Simulation summary

orthorhombic CsBiMo2O8 [Pccm, orthorhombic]
functional: r2SCAN
volume: 16.9 Å³/atom

LiBe2MoO4 [P2/c]
functional: r2SCAN+U
volume: 8.3 Å³/atom

tetragonal Ag3SbS4 [I-42m, tetragonal]
functional: r2SCAN
volume: 24.2 Å³/atom

trigonal InGeSe3 [P-31m, trigonal]
functional: vdW-DF3-opt2
volume: 25.6 Å³/atom

tetragonal Li5Si3B5O16 [P-4, tetragonal]
functional: r2SCAN
volume: 8.8 Å³/atom

trigonal Ba2LaFe3O9 [P-3m1, trigonal]
functional: r2SCAN
volume: 12.1 Å³/atom

wurtzite BN
functional: r2SCAN+D3(BJ)
volume: 5.9 Å³/atom
observed: BN (F-43m): volume = 5.91 Å³/atom (diffraction)

tetragonal LaIrAl2Si [I4mm, tetragonal]
functional: PBE
volume: 19.5 Å³/atom